Computed values

Compound  Symmetry  Case  Method  Result  lab value
YTlTe2  R-3m  -  PET-OMAD-S (machine-learned potential)  entropy at 298.15 K 200.40 J/(mol K)  -
cubic ordered AlSb0.75As0.25  No. 215  -  PET-OMAD-S (machine-learned potential)  mean linear thermal expansion coefficient at 300 K 4.106 10⁻⁶/K; mean Grüneisen parameter at 300 K 0.491; heat capacity at constant pressure at 300 K 45.36 J/(mol K); entropy at 298.15 K 63.64 J/(mol K)  -
Pb2Nd2O7  Fd-3m  element: Nd  r2SCAN, harmonic, at constant volume  harmonic heat capacity at 298 K by r2SCAN 227 J/(mol K)  -
orthorhombic Cd3AsI3  No. 25  -  a learned potential, quasi-harmonic to first order, at constant pressure, on a structure that the potential relaxed and DFT didn't  heat capacity at constant pressure at 300 K by a learned potential 171.5 J/(mol K)  -
tetragonal Pd2SrP2  No. 139  -  PET-OMAD-S (machine-learned potential)  lowest optical phonon at the zone centre (negative if imaginary) 88.46 cm⁻¹; mean linear thermal expansion coefficient at 300 K 14.67 10⁻⁶/K; mean Grüneisen parameter at 300 K 2.198; heat capacity at constant pressure at 300 K 119.70 J/(mol K); entropy at 298.15 K 168.15 J/(mol K)  -
tetragonal Pd2ScGe2  No. 139  element: Ge  PBEsol, harmonic  ratio of the lowest phonon gap's upper edge to its lower (1 if there is no gap) by PBEsol 1.26; zero-point energy by PBEsol 28.1 meV per atom; vibrational entropy at 298 K by PBEsol 184.0 J/(mol K); mean frequency of Ge's vibrations by PBEsol 182 cm⁻¹; mean force constant of Ge by PBEsol 168 N/m; root-mean-square displacement of Ge along one axis at 0 K by PBEsol 0.0427 Å  -
orthorhombic Ag2SeO4 (silver selenate)  No. 70  -  self-consistent phonons (a learned potential corrected by r2SCAN, on DFT's structure as the potential relaxed it when warm)  temperature from which it is stable by SCPH in a potential corrected to r2SCAN 0.0 K; static frequency of the softest mode that doubles the cell at 300 K by SCPH in a potential corrected to r2SCAN 20 cm⁻¹; static frequency of the lowest optical mode at Γ at 300 K by SCPH in a potential corrected to r2SCAN 35 cm⁻¹; lowest static frequency in the superlattice at 300 K by SCPH in a potential corrected to r2SCAN 20 cm⁻¹; vibrational entropy at 300 K by SCPH in a potential corrected to r2SCAN 206.5 J/(mol K); vibrational free energy at 300 K by SCPH in a potential corrected to r2SCAN 5.1 meV per atom  standard entropy 202 J/(mol K) (298.15 K)
CsLi2AsS4  I-42m  element: Li  r2SCAN+rVV10, harmonic  ratio of the lowest phonon gap's upper edge to its lower (1 if there is no gap) by r2SCAN 1.21; zero-point energy by r2SCAN 37.8 meV per atom; vibrational entropy at 298 K by r2SCAN 252.8 J/(mol K); harmonic heat capacity at 298 K by r2SCAN 180.8 J/(mol K); mean frequency of Li's vibrations by r2SCAN 229 cm⁻¹; root-mean-square displacement of Li along one axis at 298 K by r2SCAN 0.186 Å  -
Nb3SnB4  P-6m2  -  PET-OMAD, quasi-harmonic to first order, at constant pressure (on a structure that the potential relaxed and DFT didn't)  heat capacity at constant pressure at 300 K by a learned potential 150.4 J/(mol K)  -
SrRuO3  Imma  double counting: following, kelvin: 600  PBEsol+DMFT at 600 K with no U on the anions, paramagnetic  paramagnet's gap by DMFT 0.0 eV; mass enhancement by DMFT 1.5; electronic heat capacity coefficient γ by DMFT, per formula unit 21.1 mJ/(mol K²); paramagnet's largest lasting local moment along one axis by DMFT 0.6 μB; largest instantaneous local moment along one axis by DMFT 1.61 μB  SrRuO3 (Pnma): band gap 0 eV (a metal, no gap), Sommerfeld coefficient 30 mJ/(mol K²) (from 1 to 7 K, by relaxation calorimetry, on a polycrystal)
hexagonal RhHfSb  No. 186  element: Sb  PBEsol, harmonic  ratio of the lowest phonon gap's upper edge to its lower (1 if there is no gap) by PBEsol 1.08; zero-point energy by PBEsol 26.4 meV per atom; vibrational entropy at 298 K by PBEsol 110.7 J/(mol K); mean frequency of Sb's vibrations by PBEsol 157 cm⁻¹; mean force constant of Sb by PBEsol 198 N/m  -
cubic NiMgLiH6  No. 216  element: H  PET-MAD, harmonic (on a structure that the potential relaxed and DFT didn't)  ratio of the lowest phonon gap's upper edge to its lower (1 if there is no gap) by a learned potential 1.17; zero-point energy by a learned potential 149.0 meV per atom; vibrational entropy at 298 K by a learned potential 92.7 J/(mol K); harmonic heat capacity at 298 K by a learned potential 104.4 J/(mol K); mean frequency of H's vibrations by a learned potential 1082 cm⁻¹; root-mean-square displacement of H along one axis at 298 K by a learned potential 0.158 Å  -
LiAg2Al  Fm-3m  -  PET-OMAD-S (machine-learned potential)  lowest optical phonon at the zone centre (negative if imaginary) 103.5 cm⁻¹; mean linear thermal expansion coefficient at 300 K 20.82 10⁻⁶/K; mean Grüneisen parameter at 300 K 1.995; heat capacity at constant pressure at 300 K 94.40 J/(mol K); entropy at 298.15 K 133.32 J/(mol K)  -
Na2NbVO6  R3  -  r2SCAN, harmonic  ratio of the lowest phonon gap's upper edge to its lower (1 if there is no gap) by r2SCAN 1.05; zero-point energy by r2SCAN 68.3 meV per atom; vibrational entropy at 298 K by r2SCAN 192 J/(mol K)  -
TiNbC2  P4/mmm  -  PET-OMAD-S (machine-learned potential)  entropy at 298.15 K 61.28 J/(mol K)  -
CsCl-type HgLi  No. 221  -  DFT (PBE)  mean linear thermal expansion coefficient at 300 K 41.94 10⁻⁶/K; mean Grüneisen parameter at 300 K 1.899; heat capacity at constant pressure at 300 K 50.46 J/(mol K); entropy at 298.15 K 84.02 J/(mol K)  -
scheelite-type barium tungstate (BaWO4)  No. 88  -  DFT (PBEsol)  mean linear thermal expansion coefficient at 300 K 11.97 10⁻⁶/K; mean Grüneisen parameter at 300 K 1.142; heat capacity at constant pressure at 300 K 118.20 J/(mol K); entropy at 298.15 K 156.12 J/(mol K)  linear thermal expansion coefficient 23 10⁻⁶/K (single crystal, along c, 298.15 to 573.15 K), heat capacity 133.8 J/(mol K) (298 K), standard entropy 152 J/(mol K) (tetragonal)
cubic SnLi3  No. 225  -  r2SCAN, harmonic, at constant volume  harmonic heat capacity at 298 K by r2SCAN 87.6 J/(mol K)  -
monoclinic GeOs2Se2S  No. 4  element: Ge  a learned potential, harmonic, at constant volume, on a structure that the potential relaxed and DFT didn't  harmonic heat capacity at 298 K by a learned potential 135.0 J/(mol K)  -
trigonal Li2GeN2  No. 164  -  PBEsol, harmonic, at constant volume  harmonic heat capacity at 298 K by PBEsol 86.5 J/(mol K)  -
tetragonal Al2RhNi  No. 123  -  DFT (PBEsol)  lowest optical phonon at the zone centre (negative if imaginary) 154.4 cm⁻¹; mean linear thermal expansion coefficient at 300 K 10.34 10⁻⁶/K; mean Grüneisen parameter at 300 K 1.969; heat capacity at constant pressure at 300 K 91.84 J/(mol K); entropy at 298.15 K 103.24 J/(mol K)  -
monoclinic TiPbSr2O6  No. 14  -  r2SCAN, harmonic, at constant volume  harmonic heat capacity at 298 K by r2SCAN 207 J/(mol K)  -
Na11Te4F3  I-4m2  -  PBEsol, harmonic  ratio of the lowest phonon gap's upper edge to its lower (1 if there is no gap) by PBEsol 1; zero-point energy by PBEsol 27.0 meV per atom; vibrational entropy at 298 K by PBEsol 671 J/(mol K)  -
orthorhombic Tl2AcSr  No. 38  -  PET-MAD, harmonic, at constant volume, on a structure that the potential relaxed and DFT didn't  harmonic heat capacity at 298 K by a learned potential 98.8 J/(mol K)  -